In experiments on Cu3AsS4 (Pmn21), the volume is 18.37 Å³/atom (diffraction). At the r2SCAN level, Cu3AsS4 [I-42m, No. 121] shows an atomic volume of 18.1 Å³ per atom.